Computed values

Within DFT-LDA, Sr₄CuNi₃Ge₂Si₂ in #42 (remark: doubtful: it includes the strain energy of another functional's geometry) is found to have a ΔEf of -0.48 eV/atom.
a (112̄3)-oriented Ho₂RuZn₃ surface in #166 was studied in r2SCAN meta-GGA, where its surface energy equals 1.37 J/m2.
K3Pu2SbTe6 in C2/m was studied in r2SCAN+rVV10, where its calculated bandgap energy equals 0.74 eV.
Within r2SCAN+rVV10, TbOI in #129 is found to have a ΔEf of -3.08 eV/atom.
Within GAM, KCdP in #194 (remark: without LO-TO splitting) is found to have a maximum zone-center phonon frequency (no LO-TO splitting) of 241 cm^-1.
C₂₆H₁₈Cl₆N₂O₂ in #2 was studied in r2SCAN+rVV10, where its energy above the convex hull equals 297 meV atom⁻¹, its cohesive energy per atom equals 5.02 eV/atom and its mass density equals 1.60 g cm⁻³.
Within r2SCAN meta-GGA, CuAuF₅ in #2 is found to have a C44 of 15.1 GPa, a C55 of 13.6 GPa, a C66 of 19.0 GPa, a C14 of 0.2 GPa, a C15 of -3.6 GPa and a C16 of 1.1 GPa.
rock salt ScS in #225 (uniaxially strained by -0.75% along [001]) was studied in HSE06 hybrid DFT, where its calculated bandgap energy equals 0.00 eV. When unstrained ScS (Fm-3m) is measured, the band gap is 0 eV (a metal, no gap).
Within r2SCAN+U, FeV₂(PO₄)₃ in #2 is found to have a calculated direct-gap volume deformation potential aV of 2.61 eV, a volume dependence of the magnetic moment, ∂ln m/∂ln V of 0.08 and a K of 144 GPa.
Within r2SCAN with HSE06 band edges, Ta₂C on top of 3C-SiC(001) (remark: this method failed its lab check) is found to have an Ec − EF at the interface of 0.51 eV and an EF − Ev at the interface of 1.71 eV.
A La(Zr)-Ti(Zr) pair in monoclinic ZrO₂ in #14 was studied in r2SCAN meta-GGA (remark: the host may rearrange around La_Zr–Ti_Zr(+1)), where its (0/+) level relative to the valence band maximum equals -0.28 eV.
Zn₂Ti₃O₈ in #186 was studied in r2SCAN meta-GGA, where its energy above the convex hull equals 42 meV atom⁻¹, its cohesive energy per atom equals 5.84 eV/atom and its mass density equals 4.72 g cm⁻³. Measurements on ZnTi1.5O4 (alloy, spinel, Fd-3m) find a density of 4.52 g/cm³ (X-ray density).
Within HSE06 hybrid DFT, a Nᵢ center in B-Ta₂O₅ is found to have a (-/0) level relative to the valence band maximum of 2.97 eV, a (-/0) level's depth below the conduction band minimum of 1.73 eV, a (3-/-) level relative to the valence band maximum of 3.74 eV and a (3-/-) level's depth below the conduction band minimum of 0.96 eV.
Nb₄Te₅S₃ in #8 was studied in PET-MAD-S 1.6 (machine-learned potential) (remark: doubtful: it includes the strain energy of another functional's geometry), where its ΔEf equals -0.77 eV/atom.
Sc5Co4In in P4/mmm was studied in DFT (PBEsol), where its C44 equals 56.76 GPa, its highest spin magnetic moment among all atomic sites equals 0.542 μ_B, its Voigt-Reuss-Hill Poisson ratio ν_VRH equals 0.311, its polycrystalline longitudinal sound velocity equals 5.351 km/s, its isotropic aggregate VS equals 2.800 km/s and its Debye temperature from elastic wave velocities equals 370.2 K.
BaCu2V2O8 in P-1 was studied in r2SCAN+U, where its average partial charge on barium by Bader partitioning equals 1.68 e, its average partial charge on copper by Bader partitioning equals 1.28 e, its average partial charge on vanadium by Bader partitioning equals 2.25 e and its average partial charge on oxygen by Bader partitioning equals -1.09 e.
lonsdaleite Si (shear strain of +1.5% between the [11̄00] and [0001] directions) was studied in SCC-DFTB (tight binding) (remark: without LO-TO splitting), where its maximum zone-center phonon frequency (no LO-TO splitting) equals 509 cm^-1. Experiment gives unstrained Si (4-layer polytype, P63/mmc) a highest zone-centre phonon of 516 cm⁻¹ (powder, Raman at room temperature).
Sr₃Mg₃Ga₈ in #71 was studied in r2SCAN meta-GGA, where its abs. cross section per particle volume (small sphere in water, 400–700 nm) equals 11 μm²/μm³ and its abs. cross section per particle volume (small sphere in water, 700–1350 nm) equals 4.6 μm²/μm³.
a (001)-oriented Y₅MgTe₄ surface in #87 was studied in r2SCAN+rVV10, where its work function φ equals 3.21 eV.
Holes in NASICON-type RbSn₂(PO₄)₃ was studied in HSE06 + spin-orbit coupling (remark: The holes are so heavy that they may hop rather than move in bands, which the calculation assumes), where its Seebeck coefficient at room temperature and a carrier concentration of 1e+18 cm⁻³ equals 788 μV K⁻¹, its Seebeck coefficient at room temperature and a carrier concentration of 1e+19 cm⁻³ equals 589 μV K⁻¹, its Seebeck coefficient at room temperature and a carrier concentration of 1e+20 cm⁻³ equals 390 μV K⁻¹ and its Seebeck coefficient at room temperature and a carrier concentration of 1e+21 cm⁻³ equals 188 μV K⁻¹.
Within r2SCAN meta-GGA, KRaLaWO6 in F-43m is found to have a volume per atom of 16.1 Å³/atom.
defect chalcopyrite CdAl2Se4 in I-4 was studied in DFT (PBEsol), where its calculated direct band gap equals 2.037 eV. As measured, it has a band gap of 3.08 eV (13 K, optical energy gap).
monoclinic HfO₂(111̄) with a monoclinic YTaO₄(111̄) overlayer was studied in r2SCAN+rVV10, where its separation work equals 2.12 J/m2, its minimum interfacial distance equals 1.93 Å and its dipole-induced potential shift at the interface equals -0.11 eV.
Within r2SCAN meta-GGA, La₂IrCuSn₄ in #38 is found to have a principal component of the electric field gradient at the copper site of -0.56 ×10²¹ V/m², a Cu NQCC (absolute value) of 2.98 MHz and a frequency of the uppermost Cu NQR line of 1.57 MHz.
Within PET-OMAD-S (machine-learned potential), Cd₃SnSe₄ in #221 is found to have a bulk modulus K of 63 GPa.
Within HISS+SOC, NbPd2Al in P4/mmm is found to have an average DOS within approximately ±0.4 eV of the Fermi level of 0.447 states/eV per atom.
LiGaSeS in #24 (+0.75% isotropic strain within the (001) plane) was studied in CHGNet 0.3.0 (machine-learned potential), where its wavenumber of the lowest-lying optical phonon at the Brillouin zone centre (negative if imaginary) equals 40.95 cm^-1.
Within r2SCAN+rVV10, C₂₂H₁₂N₄ in #2 is found to have a mh* (10° from b) of 14 m_e and a hole mass 14° off the bc-plane normal of 23 m_e.
Within r2SCAN with HSE06 band edges, an O(Si) center in Ca₃SiO in #74 (optimal growth conditions for forming the defect) (remark: further charges may be stable) is found to have a ΔEf(q = +2) with the Fermi energy at the VBM of 2.51 eV, a ΔEf(q = +1) with the Fermi energy at the VBM of 2.23 eV and a ΔEf(q = 0) with the Fermi energy at the VBM of 2.56 eV.
K₃Rh(C₂O₄)₂Cl₂·4H₂O in #12 was studied in r2SCAN meta-GGA, where its bulk modulus K equals 24 GPa.
BaLa₂O₂ in #139 was studied in DFT (PBEsol), where its mass density equals 4.57 g cm⁻³, its signed distance to the hull of all other phases (positive above) equals 124 meV atom⁻¹ and its N(EF) equals 0.95 per eV per atom.
Within r2SCAN meta-GGA, CmMnSbO in #129 is found to have a Cm–O nearest-neighbor distance of 2.35 Å and a nearest-neighbour Mn–Sb distance of 2.71 Å.